DFT results

Crystal; Symmetry; System; Theory; Remark; Result; experiment
TiPd2; #139; +1% strain applied along the [100] axis; GGA-PBEsol; doubtful; E_strained − E_unstrained -2.099 meV atom⁻¹; -
GaAl2BN4; I-42m; -3% biaxial strain in the (001) plane; PET-OMAD-S (machine-learned potential); -; atomic volume 9.1 Å³ per atom; -
KMgBiBr6; #149; under 3 GPa pressure; rSCAN; doubtful; hole effective mass (harmonic mean over directions) 2.475 mₑ; -
Mg2Hg6S5Se3; #156; biaxially strained by +1.2% in the (11-20) plane; GGA-PBEsol; -; "E_strained − E_unstrained 1.538 meV atom⁻¹; direction-averaged in-plane stress σ_ip (positive for tension) 0.838 GPa"; -
PbCu(CO3)2; #2; -; r²SCAN; -; "E above hull 13 meV atom⁻¹; E_coh 5.21 eV per atom; mass density 5.45 g/cc; DFT+SOC formation energy -1.276 eV per atom"; -
AgBiOS; Pcca; -; r²SCAN; -; "occupation n_4d per Ag atom 9.8; occupied Ag 4d band center relative to the valence band maximum -3.69 eV; occupation n_6s per Bi atom 1.8; occupied Bi 6s band center relative to the valence band maximum -9.31 eV; occupation n_6p per Bi atom 1.4; occupied Bi 6p band center relative to the valence band maximum -4.17 eV"; -
TlAlO2; #227; -; r²SCAN; -; atomic volume 16.0 Å³ per atom; TlAlO2 (R-3m): volume = 14.90 Å³/atom (diffraction)
Au2Ga2Te3Se; C2; (001) surface; r²SCAN; -; surface energy 0.20 J m-2; -
Ga2SeS; R3m; -; r2SCAN+D3(BJ); -; atomic volume 22.9 Å³ per atom; -
Sc4Co3Ga; #123; -; r²SCAN; -; enthalpy of formation -0.40 eV per atom; -
Gd3BiO3; #12; -; r²SCAN; -; "linear pressure coefficient of E_g 16.9 meV/GPa; calculated volume deformation potential of the band gap a_V -1.63 eV; calculated rate of change of the minimum vertical gap with the natural logarithm of volume -1.87 eV; volume dependence of the magnetic moment, ∂ln m/∂ln V 0.02; K 96.1 GPa"; -
Cs2PbZnO4; #82; -; r2SCAN shifted to the HSE06 gap; -; "calculated offset of the absorption onset above the band gap 0.03 eV; optical absorption edge at 10 μm⁻¹ (direct transitions only) 2.96 eV; coefficient of direct absorption for 589 nm light 0.00 per μm; ideal solar cell efficiency for a 0.5 μm thick absorber with direct absorption only 13.6 %"; -
orthorhombic BaF2; -; 300 K; r²SCAN; -; "lattice thermal conductivity along the a axis within a single 100 nm grain 1.4 W/mK; phonon thermal conductivity in the b direction inside one 100 nm grain 1.4 W/mK; κ_L ∥ c (within one 100 nm grain) 1.2 W/mK"; -
Ca2MnVO6; #2; -; r2SCAN+U; -; "d_NN(V–O) 1.84 Å; d_NN(Mn–O) 1.91 Å; d_NN(Ca–O) 2.32 Å"; -
N; #2; under 3 GPa pressure; r2SCAN-L; -; electron effective mass 1.18 mₑ; -
high-temperature BaSiO3; -; -; r²SCAN; -; "linear pressure coefficient of E_g 93.2 meV/GPa; calculated volume deformation potential of the band gap a_V -5.55 eV; calculated rate of change of the minimum vertical gap with the natural logarithm of volume -5.71 eV; K 59.6 GPa"; -